First-principles data

tetragonal CuInSnSe4 (space group I-4) | HSEsol | calculated Eg^dir: 1.31 eV | theoretical density: 5.65 g/cm³ | decomposition energy (negative if stable): 12 meV/atom; vs experiment: CuInSnSe4 (tetragonal): density = 5.7 g/cm³ (experimental)
trigonal Ti2NbCN2 (space group P3m1) | PET-OMat-S (machine-learned potential) | mean atomic volume: 10.3 Å³ per atom
Rb2ReF6 (space group P-3m1) | DFT (r2SCAN) | mean atomic volume: 16.5 Å³ per atom
3R-CaSi2 (space group R-3m), at 2 GPa | DFT-PBEsol | calculated band gap: 0.00 eV; vs experiment: CaSi2 (3-layer polytype, R-3m) at ambient pressure: band gap = 0 eV (metallic, no gap)
monoclinic CdZnCl4 (space group C2/m), 2D sheet, 3 layers | PBE+D3(BJ) | energy of cleavage: 0.21 J/m2
tetragonal ThIrSn (space group P4/nmm) | DFT (r2SCAN) | mean atomic volume: 24.5 Å³ per atom
cubic K2RuTaO6 (space group Fm-3m) | r2SCAN+rVV10 | magnetization: 0.00 T | abs(P(EF)): 0.0 % | energy of the lowest non-ferromagnetic order relative to the ferromagnetic state: -154.2 meV per magnetic atom
rhombohedral NaLiNb2O6 (space group R3) | HSE06@PBE | calculated largest energy gap near the Fermi level: 5.134 eV | calculated energy of the lowest unoccupied state relative to the highest occupied state: 5.134 eV
PbTl2GeTe2, sheet, two layers, parallel, Te over Tl | optB88-vdW | DOS within ~0.2 eV of EF: 0.144 states/eV per atom | interlayer binding energy Eb of the two sheets: 0.323 J/m2
cubic YNiSb (space group F-43m), +1.2% biaxial strain in the (001) plane | DFT-PBE | energy difference ΔE with respect to the unstrained lattice: 3.895 meV/atom | mean biaxial stress (tension positive): 2.339 GPa
orthorhombic Al3P2N (space group Imm2) | DFT-PBEsol (remark: doubtful: the gap is so narrow that the bands may be inverted) | hole conductivity effective mass (directional harmonic mean): 0.499 m_0
fluorite-type AuGa2 | PET-MAD-S 1.6 (machine-learned potential) | bulk modulus: 88 GPa
NaCl-type CsF, -3% biaxial strain in the (001) plane | PET-OMAD-S (machine-learned potential) | energy difference ΔE with respect to the unstrained lattice: 8.994 meV/atom | mean biaxial stress (tension positive): -1.987 GPa
Ag2Be3Te4 (space group P-4m2) | hybrid DFT (HSE06) | calculated band gap: 1.76 eV
tetragonal LiCuFeF6 (space group P42nm) | r2SCAN+U | theoretical density: 4.01 g/cm³ | decomposition energy (negative if stable): 18 meV/atom
Ga5AlAs6 (space group P3m1), Zn substituting for Ga (site 3 of 5), 1 in 20 | PBE+D3 (remark: doubtful: it includes the strain energy of another functional's geometry) | substitution energy E_sub: 0.55 eV
zinc-blende InP (space group F-43m), at 6 GPa | DFT-PBEsol | lattice parameter a: 5.733 angstrom | theoretical density: 5.140 g/cm³ | mean nearest-neighbour distance: 2.482 angstrom | shortest In nearest-neighbour distance: 2.482 angstrom | longest In bond length in the first coordination shell: 2.482 angstrom | relative volume variation: -7.279 %; vs experiment: InP (F-43m) at ambient pressure: a = 5.87 Å (300 K), density = 4.81 g/cm³
monoclinic KSc(SO4)2 (space group C2/m) | DFT (r2SCAN) (remark: without LO-TO splitting) | ω_max(Γ): 1290 1/cm
hexagonal BaAuGe (space group P-6m2) | isotropic Eliashberg theory in PBEsol | superconducting critical temperature Tc from the isotropic Eliashberg equations: 6.2 K
orthorhombic Ni4BeB4 (space group Immm) | DFT (r2SCAN) | total magnetic moment per atom: 0.00 Bohr magnetons per atom
orthorhombic AgAl3 (space group Cmmm) | DFT (r2SCAN) | DOS within ~0.2 eV of EF: 0.336 states/eV per atom | average band velocity magnitude at EF: 10.96 10⁵ m/s | polarization-averaged intraband plasma energy: 9.684 eV | ρ0λ averaged over transport directions: 7.098 10⁻¹⁶ Ω m²
K2Ag2F5 (space group Pmn21) | DFT (r2SCAN) (remark: the magnetic order is undecided) | total magnetic moment per atom: 0.03 Bohr magnetons per atom
Pr2Os3B5 (space group C2) | DFT (r2SCAN) | DOS at the Fermi level: 0.384 per eV per atom
O3-NaRhO2 (space group R-3m), -1.5% biaxial strain in the (0001) plane | WC | mean atomic volume: 10.7 Å³ per atom; vs experiment: unstrained NaRhO2 (R-3m): volume = 10.75 Å³/atom (diffraction)
CuI (space group P3m1), sheet, 1 layer | PBE+D3(BJ) | energy of cleavage: 0.33 J/m2
cubic TaPtTl (space group F-43m) | DFT (r2SCAN) | static dielectric constant κ: 26.9
monoclinic HfTiO4 (space group C2/m), +3% biaxial strain in the (010) plane, other dimensions held | r2SCAN+D3(BJ)-ATM | energy difference ΔE with respect to the unstrained lattice: 30.60 meV/atom | mean biaxial stress (tension positive): 11.92 GPa
hexagonal ZnTe (space group P63mc) | DFT-PBEsol (remark: without LO-TO splitting) | ω_max(Γ): 184 1/cm; vs experiment: ZnTe (zinc blende, F-43m): highest zone-centre phonon = 177 cm⁻¹ (single crystal, 300 K, off-resonance Raman)
LiCa2CuP2 (space group Pnma) | DFT (r2SCAN) | theoretical density: 3.13 g/cm³ | decomposition energy (negative if stable): 34 meV/atom | cohesive energy: 3.80 eV atom⁻¹
orthorhombic CaMgGe (space group Pnma) | hybrid DFT (HSE06) | calculated Eg^dir: 0.38 eV
rhombohedral PtTe (space group R-3m) | DFT (r2SCAN) | theoretical density: 11.34 g/cm³ | decomposition energy (negative if stable): -12 meV/atom | cohesive energy: 4.36 eV atom⁻¹ | DOS at the Fermi level: 0.45 per eV per atom
tetragonal InGa3P4 (space group P-4m2) | PBEsol+D3 | hole conductivity effective mass (directional harmonic mean): 0.194 m_0